{"compound": "tetragonal Rh2Ni5Co", "space_group": "I4/mmm", "method": "r2SCAN meta-GGA", "formation enthalpy [eV atom⁻¹]": 0.0}
{"compound": "tetragonal SnPt2HfCa", "space_group": "I-4m2", "method": "r2SCAN meta-GGA", "ρ [g/cm3]": 11.03, "average nearest-neighbor distance [Å]": 2.782, "a-axis length [Å]": 4.309, "c lattice constant [Å]": 11.80, "mean distance between the hafnium site and the 8 closest atoms [Å]": 2.883}
{"compound": "tetragonal TiZrSc2O", "space_group": "P4/mmm", "method": "r2SCAN meta-GGA", "theoretical band gap [eV]": 0.0}
{"compound": "Sc3Mg2", "space_group": "P4/mmm", "method": "r2SCAN meta-GGA", "rigidity modulus [GPa]": 27.6, "Young modulus [GPa]": 70.5, "Poisson's coefficient ν": 0.28, "ρ [g/cm3]": 2.57, "bulk modulus B [GPa]": 52.9, "universal elastic anisotropy index": 6.8}
{"compound": "CdI2-type tin(IV) selenide", "experiment": "volume = 25.73 Å³/atom (diffraction)", "method": "OFR2", "mean atomic volume [Å³/atom]": 26}
{"compound": "B1 barium monoxide", "system": "strained +4.5% in shear between [001] and [110]", "method": "MACE-MPA-0+D3(BJ) (machine-learned potential)", "E(ε) − E(0) [meV per atom]": 4.253, "shear stress τ [GPa]": 1.424}
{"compound": "Ta3CdP2S2", "space_group": "P-62m", "method": "r2SCAN meta-GGA", "Wulff-averaged surface energy [J m-2]": 0.68, "largest {hkl} Wulff area fraction [%]": 73, "Wulff shape flatness": 4.99, "elongation of the Wulff shape": 1, "equilibrium morphology sphericity": 0.61, "energy of formation of a 5 nm nanocrystal [eV atom⁻¹]": -0.835}
{"compound": "tetragonal CuPtCo", "space_group": "P4/nmm", "method": "r2SCAN meta-GGA", "N_3d(E_F) of Co in states/(eV·Co atom)": 0.76, "N_5d(E_F) of Pt in states/(eV·Pt atom)": 0.39, "N_3d(E_F) of Cu in states/(eV·Cu atom)": 0.13}
{"compound": "trigonal Co2CdF6", "space_group": "P-31m", "method": "r2SCAN+U", "remark": "without LO-TO splitting", "highest optical phonon frequency at Γ [1/cm]": 478}
{"compound": "tetragonal Ti5Rh4Ru", "space_group": "P4/mmm", "method": "DFT-LDA", "density of electronic states g(E) within roughly 0.2 eV on either side of the Fermi level [states/eV per atom]": 1.170}
{"compound": "Mg2SCl2", "space_group": "R-3m", "method": "r2SCAN+D3(BJ)", "remark": "doubtful", "κ_L along the c axis at 300 K [W/m·K]": 1.138}
{"compound": "rhombohedral Ba3AlB3O9", "space_group": "R-3", "system": "B_Al", "method": "HSE06 hybrid DFT", "(0/-) charge transition level above the VBM [eV]": 5.31, "(0/-) charge transition level below the CBM [eV]": 1.04, "(-/2-) charge transition level above the VBM [eV]": 5.42, "(-/2-) charge transition level below the CBM [eV]": 0.92, "(2-/3-) charge transition level above the VBM [eV]": 6.01, "(2-/3-) charge transition level below the CBM [eV]": 0.33}
{"compound": "tetragonal Ni4ScS2", "space_group": "P42/mnm", "system": "(221) surface plane, NM calculation", "method": "r2SCAN meta-GGA", "surface energy per unit area [J m-2]": 1.1}
{"compound": "monoclinic BaCdS2O8", "space_group": "C2/m", "method": "r2SCAN meta-GGA", "principal component of the electric field gradient at the barium site [×10²¹ V/m²]": -15.9, "η_Q(Ba)": 0.36, "magnitude of the Ba quadrupole coupling constant [MHz]": 90.9, "highest-frequency Ba NQR line [MHz]": 46.4, "principal component of the electric field gradient at the cadmium site [×10²¹ V/m²]": -4.62, "η_Q(Cd)": 0.21}
{"compound": "NiP2Se6", "space_group": "C2", "system": "holes", "method": "HSE06 + spin-orbit coupling", "Seebeck coefficient α for a doping density of 1e+18/cm³ at 300 K [μV/K]": 440, "Seebeck coefficient α for a doping density of 1e+19/cm³ at 300 K [μV/K]": 250, "Seebeck coefficient α for a doping density of 1e+20/cm³ at 300 K [μV/K]": 103, "Seebeck coefficient α for a doping density of 1e+21/cm³ at 300 K [μV/K]": 60}
{"compound": "monoclinic lithium zinc germanate", "space_group": "Pc", "method": "r2SCAN meta-GGA", "electron effective mass along a [m₀]": 0.43, "electron m* (∥ b) [m₀]": 0.43, "electron effective mass perpendicular to the ab plane [m₀]": 0.46}
{"compound": "tetragonal AgPd2Mg2Sc5", "space_group": "P4/mbm", "method": "r2SCAN meta-GGA", "shortest Sc–Pd bond length [Å]": 2.66, "shortest Sc–Ag bond length [Å]": 2.92, "shortest Mg–Pd bond length [Å]": 3.09}
{"compound": "Li3SmSb2", "space_group": "P-3m1", "system": "Te on Sb's site, in the growth that favours it most", "method": "r2SCAN with HSE06 band edges", "formation energy at the VBM for charge state +1 [eV]": 0.00, "formation energy at the VBM for charge state 0 [eV]": 0.07}
{"compound": "orthorhombic BiAu2Pd", "space_group": "Pmmn", "method": "r2SCAN meta-GGA", "Drude plasma frequency [eV]": 4.72, "root-mean-square Fermi velocity [×10⁵ m/s]": 7.52, "electrical resistivity times electron MFP [×10⁻¹⁶ Ω m²]": 17.2, "lowest plasma frequency ω_p [eV]": 4.05, "maximum plasma frequency [eV]": 5.30, "ρ_0λ along the best axis [×10⁻¹⁶ Ω m²]": 14.3}
{"compound": "tetragonal Ga2CuAsSe2", "space_group": "I-4m2", "method": "HSE12s", "theoretical lowest direct bandgap [eV]": 1.092, "median of the energy distribution of optical transitions [eV]": 5.272}
{"compound": "triclinic C7H5N3O6", "space_group": "P-1", "method": "r2SCAN+rVV10", "E(VB) − E(VB−1) [eV]": 0.00}
{"compound": "orthorhombic Bi3Pd2Sr3", "space_group": "Cmcm", "method": "r2SCAN+rVV10", "400–700 nm absorption cross section per volume of a sphere in water in the small-particle limit [μm²/μm³]": 16, "700–1350 nm absorption cross section per volume of a sphere in water in the small-particle limit [μm²/μm³]": 6.6}
{"compound": "LiMg2RuH7", "space_group": "P63/mmc", "system": "Li vacancy, in equilibrium with the phases into which the crystal would decompose", "method": "r2SCAN with HSE06 band edges", "defect formation energy with E_F halfway between the VBM and CBM [eV]": 1.73}
{"compound": "Na/CdS (10-10) Schottky contact", "method": "r2SCAN with HSE06 band edges", "remark": "this method failed a lab check: a barrier's change between two contacts on one III–V crystal; this method failed a lab check: a barrier's change between two nitrides or other such compounds on Si or Ge", "n-SBH [eV]": -0.44, "p-SBH [eV]": 2.60}